Computed values

Within r2SCAN meta-GGA, monoclinic Ba3Sr3Se2Te4 in No. 5 is found to have a formation energy from the elements of -2.2 eV per atom.
Within r2SCAN+rVV10, ZrTi3F8 in R3m (remark: doubtful: it includes the strain energy of another functional's geometry) is found to have a formation energy from the elements of -3.2 eV per atom.
Within HSE06+D3, Al2S3 in Cc is found to have a formation energy from the elements of -1.2 eV per atom. Experimentally, Al2S3 (P61) has a formation enthalpy of -172.9 kcal/mol (298 K, combustion microbomb calorimetry).
trigonal B4Al2PSb5 in No. 156 was studied in HSE06 hybrid DFT (remark: doubtful: it includes the strain energy of another functional's geometry), where its formation energy from the elements equals 0.2 eV per atom.
Within rVV10, cubic Cu7Sn in No. 225 is found to have a formation energy from the elements of 0.1 eV per atom.
hexagonal Sc6RuGa2 in No. 189 was studied in r2SCAN meta-GGA, where its formation energy from the elements equals -0.5 eV per atom.
tetragonal As2O3 in No. 86 was studied in r2SCAN+rVV10, where its formation energy from the elements equals -1.3 eV per atom. Experiment gives As2O3 (phase not stated) a formation enthalpy of -156.15 kcal/mol (298 K).
Within r2SCAN meta-GGA, orthorhombic Sr2CaAlSi2 in No. 72 is found to have a formation energy from the elements of -0.4 eV per atom.
Within DFT-LDA, orthorhombic PbSiGe2 in No. 25 is found to have a formation energy from the elements of 0.2 eV per atom.
Within DFT (PBEsol), CeNiAlSi3 in Cmcm is found to have a formation energy from the elements of -0.5 eV per atom.
Within r2SCAN meta-GGA, orthorhombic La3Rh2Cu2Ge2Si2 in No. 71 is found to have a formation energy from the elements of -0.9 eV per atom.
orthorhombic Ba2InBi3 in No. 62 was studied in r2SCAN meta-GGA, where its formation energy from the elements equals -0.8 eV per atom.
Within PET-MAD-S 1.6 (machine-learned potential), HfZn3AlGa2 in P1 is found to have a formation energy from the elements of -0.2 eV per atom.
Within PET-OMat-S (machine-learned potential), tetragonal Na2TlSbSe4 in No. 121 is found to have a formation energy from the elements of -0.6 eV per atom.
trigonal Tl2Cr2SnS6 in No. 162 was studied in r2SCAN meta-GGA, where its formation energy from the elements equals -0.8 eV per atom.
Within r2SCAN meta-GGA, triclinic Ag2PdAlF6 in No. 2 is found to have a formation energy from the elements of -2.2 eV per atom.
Ta2NiS5 in Cmcm was studied in r2SCAN+rVV10, where its formation energy from the elements equals -1.1 eV per atom.
monoclinic MgZn5CdS7 in No. 8 was studied in r2SCAN meta-GGA, where its formation energy from the elements equals -1.1 eV per atom.
Within DFT (PBEsol), Mo3WIr2Cu2 in C222 is found to have a formation energy from the elements of 0.1 eV per atom.
Within r2SCAN+rVV10, monoclinic IrO(Se2O5)(SeO3) in No. 9 is found to have a formation energy from the elements of -0.6 eV per atom.
A freestanding sheet of monoclinic ScHfTe4 in No. 10 (1-layer) was studied in PET-MAD-S 1.6 (machine-learned potential) (remark: doubtful: it includes the strain energy of another functional's geometry), where its formation energy from the elements equals -1.0 eV per atom.
tetragonal Tl2MoSCl5 in No. 107 was studied in r2SCAN+U+rVV10, where its formation energy from the elements equals -1.0 eV per atom.
orthorhombic Al2B4N3P3 in No. 21 was studied in r2SCAN+D4 (remark: doubtful: it includes the strain energy of another functional's geometry), where its formation energy from the elements equals -0.5 eV per atom.
CsCdBr3 in Pm-3m was studied in r2SCAN meta-GGA, where its formation energy from the elements equals -1.5 eV per atom. Measurements on CsCdBr3 (P63/mmc) find a formation enthalpy of -743 kJ/mol, or -1.54 eV/atom (powder, 298.1 K, solution calorimetry).